Simulation summary

At the r²SCAN level, ZnSn (No. 194) shows a states at Fermi level with spin-orbit coupling of 0.38 per eV per atom.
In experiments on PbTe (rock salt, Fm-3m), the highest zone-centre phonon is 18 cm⁻¹ (5 K, optical spectroscopy). According to GFN1-xTB (tight binding), lead monotelluride (No. 194) (remark: without LO-TO splitting) has a highest zone-center phonon frequency of 162 cm⁻¹.